LDA run on YCd [Pm-3m] finished: mean atomic volume = 24.1 Å3/atom [lab value: volume = 25.72 Å³/atom (diffraction)]
PBE run on SrCu2Sb2 [P-3m1] finished: mean atomic volume = 25.2 Å3/atom
r2SCAN run on CsCl-type IrGa [Pm-3m] finished: mean atomic volume = 13.9 Å3/atom [lab value: volume = 13.55 Å³/atom (diffraction)]
r2SCAN run on rock salt calcium oxide finished: mean atomic volume = 13.9 Å3/atom [lab value: volume = 13.92 Å³/atom (300 K, diffraction)]